MACE-MPA-0 (machine-learned potential) predicts that Co$_2$Al$_5$(11$\bar{2}$0) surface (R$\bar{3}$m) (5.5 Å thick film) has a surface energy σ of 1.37 J/m^2. In experiments on ScVO4 (I41/amd) at ambient pressure, the optical gap is 3.49 eV (77 K, lowest band of the luminescence excitation spectrum). HISS gives zircon-type ScVO4 (I41/amd) (at 2 GPa) a calculated direct gap E$_g$,dir of 5.075 eV. DFT (r2SCAN) predicts that Sc$_6$TaO$_{12}$ (R$\bar{3}$) has a Sc-projected mean phonon frequency of 240 1/cm, a Ta-projected mean phonon frequency of 124 1/cm and an O-projected mean phonon frequency of 413 1/cm. DFT (r2SCAN) predicts that Sc$_2$Ni$_3$IrSn$_4$ (P$\bar{4}$m2) has a Sc 3d electron count per atom (filled states) of 1.8, a scandium 3d band centre (filled states only, Fermi level at zero) of -1.79 eV, a Ni 3d electron count per atom (filled states) of 9.0, a nickel 3d band centre (filled states only, Fermi level at zero) of -2.01 eV, an Ir 5d electron count per atom (filled states) of 8.2 and an iridium 5d band centre (filled states only, Fermi level at zero) of -2.85 eV. hybrid DFT (HSE06) predicts that MoSi$_5$C$_6$ (P3m1) (remark: doubtful: it includes the strain energy of another functional's geometry) has an enthalpy of formation of -0.08 eV atom⁻¹. r2SCAN+U predicts that Cs$_2$SrV$_3$F$_{12}$ (C2/m) has an electric field gradient V$_{zz}$ at Cs of -4.65 ×10²¹ V/m², an asymmetry parameter of the electric field gradient at Cs of 0.46, an absolute value of the nuclear quadrupole coupling constant of cesium of 0.386 MHz, a highest Cs NQR frequency of 0.081 MHz, an electric field gradient V$_{zz}$ at Sr of 7.01 ×10²¹ V/m² and an asymmetry parameter of the electric field gradient at Sr of 0.61. DFT (r2SCAN) gives La$_2$Zn$_7$Al (P$\bar{4}$m2) a density of states at the Fermi level of 0.56 per eV per atom. the study of a defect (r2SCAN, along one configuration coordinate) predicts that an Al$_\text{Ge}$ center in Cu$_2$GeO$_3$ (Cc) has a full width at half-maximum (FWHM) of the defect-related PL band at 300 K of 0.28 eV and a defect Huang-Rhys factor S of 4.6. r2SCAN+rVV10 gives Sr$_2$CaAs$_2$ (Ibam) (at a temperature of 600 K) a median mean free path Λ of thermal energy carriers of 2.2 nm, a median group velocity of heat-carrying phonons of 1.9 km s⁻¹ and a τ$_{median}$ of heat-conducting phonons of 1.3 ps. PBEsol+DMFT gives CoFe$_3$PdNi$_3$ (Imm2) a largest long-lived d-shell local moment in the paramagnetic state of 2.440 Bohr magnetons and a max. instantaneous d moment of 2.695 Bohr magnetons. r2SCAN+rVV10 predicts that Na2TeI6 (R-3) has an electron effective mass of 2.00 mₑ. DFT (r2SCAN) predicts that Mo2Pd3Pt2 (C2/m) has an unscreened Drude ħω_p of 3.83 eV, a lowest unscreened intraband plasma energy over electric-field directions of 3.69 eV, a plasmonic quality factor −ε$_1$/ε$_2$ at 633 nm of 0.17, a solar energy absorption of an opaque layer of 31 %, a visible light transmittance of a 10 nm film of 11 % and a hyperbolic bandwidth of 0.00 eV.